Simulation summary

DFT-r2SCAN gives Ca₂IrCu₂ (C2/c) a ⟨V_Bader⟩(Ca) of 13.8 Å^3, a ⟨V_Bader⟩(Ir) of 30.9 Å^3 and a ⟨V_Bader⟩(Cu) of 18.9 Å^3.
DFT-r2SCAN gives Sr7GeN6 (Pbcn) a V_zz(Ge) of -1.01 ×10²¹ V/m², an EFG asymmetry (Ge) of 0.81, a size of the Ge NMR quadrupolar coupling C_Q of 4.77 MHz and a highest-frequency Ge NQR line of 0.751 MHz.
DFT-r2SCAN predicts that V₃Mo₆Cr₂ (C2/m) has a C11 of 315 GPa, a C12 of 128 GPa, a C13 of 152 GPa, a C22 of 321 GPa, a C23 of 143 GPa and a C33 of 330 GPa.
rev-vdW-DF2 predicts that N (Cmcm) ([010] axis strained by +3%, remaining dimensions unchanged) has a calculated smallest valence-to-conduction band gap at the same k-point of 7.050 eV. Measurements on N2 (Pa-3) find an optical gap of 8.5 eV (film, 6 K, VUV absorption).
DFT-r2SCAN gives AmSbO₄ (P2₁/c) a number of electrons in occupied 6d states per Am atom of 1.1, an americium 6d band centre (filled states only, valence band top at zero) of -4.69 eV, a number of electrons in occupied 5f states per Am atom of 6.2, an americium 5f band centre (filled states only, valence band top at zero) of -0.62 eV, a number of electrons in occupied 5s states per Sb atom of 0.7 and an antimony 5s band centre (filled states only, valence band top at zero) of -9.94 eV.
HISS+SOC predicts that Sc₃Ni₄Zn₂ (C2/m) has a near-Fermi-level density of states (DOS, window half-width ≈ 0.2 eV) of 0.344 states/eV per atom.
DFT-r2SCAN predicts that Pd₅InSi (P4/mmm) has a net magnetization of 0.00 Bohr magnetons per atom.
DFT-r2SCAN gives Mg₄Ir₂GeSi (P6̄m2) a worst-axis ρ_0λ of 231 ×10⁻¹⁶ Ω m².
DFT-r2SCAN gives La6Ge2Si (Immm) an unscreened plasma energy of the conduction electrons of 1.39 eV, a minimum unscreened plasma energy over polarizations of 1.21 eV, a first (lowest) plasmon energy of 12.43 eV, a plasmonic quality factor −ε_1/ε_2 at 633 nm of 0.11, an absorptance averaged over the solar spectrum in the opaque limit of 43 % and a T_vis of a 10 nm film of 24 %.
DFT-r2SCAN predicts that the SmOs₂ (101̄1) surface (P6₃/mmc) (top layer SmOs, then Sm) has a vacuum work function of 2.83 eV.
rVV10 predicts that C₆H₄ClNO₂ (P1̄) (external pressure of 4.5 GPa) has an atomic volume of 9.2 A^3/atom. As measured, C6H4ClNO2 (P-1) at ambient pressure has a volume of 11.01 Å³/atom (90 K, diffraction).
DFT-r2SCAN predicts that Ti₆NiRh (I4/mmm) has a compression modulus of 144 GPa.
vdW-DF-C09 gives PtCoO₂ delafossite (biaxial ε_∥ = +2.4%, (0001) plane) (remark: doubtful: the average over energy may be far from the value at the Fermi level itself, and can even change the other way) a near-Fermi-level density of states (DOS, window half-width ≈ 0.2 eV) of 0.161 states/eV per atom.
DFT-HSE06 predicts that Au3BiS4 (C2/m) (remark: doubtful: it includes the strain energy of another functional's geometry) has an E_form of 0.00 eV/atom.
DFT-r2SCAN gives NiAuSn₄ (P2₁/c) an E_form of -0.04 eV/atom.
DFT-r2SCAN predicts that La₈RuAg₂N (P1̄) has a shortest La–N bond length of 2.47 angstrom, a shortest La–Ru bond length of 2.69 angstrom, a nearest-neighbour spacing d(Ag–Ag) of 3.00 angstrom and a shortest La–Ag bond length of 3.09 angstrom.
r2SCAN with HSE06 band edges gives a F-for-O substitution in Sr₂NdTaO₆ (P2₁/c) (4e site (0.18, 0.04, 0.27)) (remark: further charges may be stable) a N_unpaired (q = +1) of 0.00 and a N_unpaired (q = 0) of 1.
DFT-r2SCAN predicts that BaAg₂Pd (Cmcm) has a cell length a of 4.525 angstrom, a b of 11.04 angstrom, a lattice parameter c of 7.985 angstrom, a ρ of 7.649 g/cc, an average nearest-neighbour interatomic distance of 2.831 angstrom and a mean interatomic distance between barium and its 13 nearest neighbouring atoms of 3.515 angstrom.
PET-OMat-S+D3(BJ) (machine-learned potential) gives HfZrS3Se (Pm) (+2% uniaxial strain along [001]) an energy relative to the unstrained structure of 3.390 meV per atom and a stress along the uniaxial loading direction (positive for tension) of 2.389 GPa.
r2SCAN+rVV10 gives NdPSe₄ (P1̄) an intralayer electron effective mass of 0.69 m₀, a m_e* (DOS) of 1.6 m₀, a conduction band effective density of states N_c at 300 K of 4.9e+19 cm^-3, a gap to the next-higher conduction band of 0.32 eV, an effective mass of holes of 1.6 m₀ and an in-plane effective mass of holes of 1.6 m₀.
DFT-r2SCAN predicts that the O 1s core level of thortveitite-type Lu₂Si₂O₇ (reference: IrO2, in space group 136) has a binding energy E_B (E_VBM = 0) of 528.76 eV, a binding energy shift ΔE_B of -1.24 eV, an initial-state core-level shift of -3.83 eV and a final-state screening contribution to the chemical shift of 2.59 eV.
DFT-r2SCAN gives Hf₂OsZn (P4/mmm) a ρ of 14.63 g/cc, an energy above the lowest-energy combination of other phases of 14 meV per atom, an E_coh per atom of 6.08 eV/atom and an electronic density of states at the Fermi level N(E_F) of 0.22 per eV per atom.
r2SCAN+U predicts that CaNi₂O₄ (I4₁/amd) has an average QTAIM charge of Ca of 1.57 e, an average QTAIM charge of Ni of 1.44 e and an average QTAIM charge of O of -1.11 e.
r2SCAN+rVV10 gives the Bi₃Se₄ (0001)/chromium monoboride (021) interface a work of interfacial separation of 3.09 J m⁻², a shortest interatomic distance across the interface of 2.33 angstrom and a contact potential of -0.110 eV.